The atomic electron affinity is 54 kJ/mol for lanthanum (La), 119 kJ/mol for copper (Cu), 17 kJ/mol for hafnium (Hf), 126 kJ/mol for silver (Ag), 151 kJ/mol for iridium (Ir) and 200 kJ/mol for sulfur (S).